First-principles data

Calculations on monoclinic MgSc3Zr2N6 (C2/m) with r2SCAN meta-GGA yield an interband ε2 (3 eV) of 4.4 and an interband ε2 (5 eV) of 5.7.

Calculations on triclinic BaAg2SnTeSe3 (P1) with r2SCAN+rVV10 yield an elastic constant (C45) of 1.4 GPa, an elastic constant (C46) of -4.7 GPa and an elastic constant (C56) of 2.4 GPa.

With HSE06 hybrid DFT, we obtain for monoclinic Eu(OH)2Br (P21/m) a computed band gap of 1.75 eV.

With r2SCAN+rVV10, we obtain for Ba4RhS (C2/m) a formation energy of -0.88 eV/atom.

With r2SCAN meta-GGA, we obtain for the N(Se)–Ta(W) complex in 2H-tungsten diselenide a binding energy (positive if they attract) (N_Se(0) + Ta_W(-1) → N_Se–Ta_W(-1)) of 0.05 eV and a binding energy (positive if they attract) (N_Se(-1) + Ta_W(-1) → N_Se–Ta_W(-2)) of -0.41 eV.

With r2SCAN meta-GGA, we obtain for monoclinic La4Ni2Ag5 (P2/m) a states at the Fermi level per eV per atom of its element (La 5d) of 1.15, a states at the Fermi level per eV per atom of its element (La 4f) of 0.11, a states at the Fermi level per eV per atom of its element (Ni 3d) of 0.39 and a states at the Fermi level per eV per atom of its element (Ag 4d) of 0.043.

With r2SCAN+rVV10 shifted to the HSE06 gap, we obtain for C14H12F12I2N2 (P-1) a refractive index at long wavelengths of 1.62, an electronic permittivity of 2.63, a refractive index at 589 nm of 1.64, a birefringence at long wavelengths of 0.211, a birefringence at 589 nm of 0.230 and a Abbe number of 44.

With HSE06 hybrid DFT, we obtain for cubic Ba4YSn3O12 (Im-3m) a computed gap of one spin of 4.73 eV.

With r2SCAN meta-GGA, we obtain for Ti4GaSiC2 (P-6m2) an electrons per atom (filled shells, Ti 3d) of 2.8, a band centre from the Fermi level (filled shells, Ti 3d) of -2.50 eV, an electrons per atom (filled shells, Ga 4s) of 1.2, a band centre from the Fermi level (filled shells, Ga 4s) of -5.94 eV, an electrons per atom (filled shells, Ga 4p) of 2.3 and a band centre from the Fermi level (filled shells, Ga 4p) of -2.57 eV.

Calculations on Ra2CdNpO6 (Fm-3m) with r2SCAN+U yield a sizes of spin moments (with spin-orbit coupling, Np) of 0.98 μB.

In the lab, unstrained VPd3 (I4/mmm) shows a volume of 14.34 Å³/atom (diffraction). With HSE06 hybrid DFT, we obtain for D022 VPd3 (I4/mmm) (-2% biaxial strain in the (001) plane) (remark: doubtful: the run may have ended in a false, metastable or unconverged electronic or spin state) a volume of 14.3 Å³/atom.

With r2SCAN meta-GGA, we obtain for orthorhombic Cu3Au (Pmmn) a states at Fermi level with spin-orbit coupling of 0.29 per eV per atom.

Calculations on hexagonal Hf4C2BiP (P-6m2) with r2SCAN meta-GGA yield a field gradient Vzz (P) of -0.18 ×10²¹ V/m² and a field gradient's asymmetry (P) of 0.00.

Calculations on tetragonal Mo2OsAs7 (I4/mmm) with r2SCAN+rVV10 yield a volume of 17.0 Å³/atom.

With r2SCAN + SOC, we obtain for Bi14O20(SO4) (Cm) a valence spin splitting of 22 meV, a valence spin splitting coefficient α of 0.13 eV Å, a conduction spin splitting of 0.00 meV and a conduction spin splitting coefficient α of 0.12 eV Å.

Calculations on Mo substituting for Se (site 2 of 2) in gamma-GaSe (R3m) (1 in 14) with r2SCAN+rVV10 yield a lattice constant a of 3.778 Å, a lattice constant c of 22.73 Å, a mean distance from the doped site to its 3 nearest neighbours of 2.602 Å and a change in volume per atom of -4.562 %.

With r2SCAN meta-GGA, we obtain for LaSnSi (Cmcm) a resistivity times mean free path along worst axis of 86.9 ×10⁻¹⁶ Ω m².

With r2SCAN meta-GGA, we obtain for orthorhombic Ca3Mg4In4 (Immm) a mean Bader charge (Ca) of 1.36 e, a mean Bader charge (Mg) of 1.31 e and a mean Bader charge (In) of -2.33 e.

Calculations on tetragonal Li2AuTaTe4 (P-42m) with r2SCAN meta-GGA yield a magnetic moment of 0.00 μB/atom.

With DFT (PBEsol), we obtain for tetragonal Mg5InZn (P4/mmm) a formation energy of -0.02 eV/atom.

Calculations on triclinic Pt2Ag4Au3 (P-1) with r2SCAN meta-GGA yield a reflectance (450 nm) of 52 %, a reflectance (550 nm) of 59 %, a reflectance (633 nm) of 63 % and a reflectance (650 nm) of 64 %.

Calculations on N on O's site in Mg3ZnO4 (P4/mmm) (site 1d at 0.5 0.5 0.5) with r2SCAN with HSE06 band edges yield an emission width at 300 K (electron capture at charge 0) of 0.61 eV.

Calculations on cubic TaVW2 (Fm-3m) with HSE06 hybrid DFT yield a formation energy of -0.04 eV/atom.

Calculations on rhombohedral LiTl2Np3O12 (R-3m) with r2SCAN meta-GGA yield a field gradient Vzz (Np) of 122 ×10²¹ V/m² and a field gradient's asymmetry (Np) of 0.30.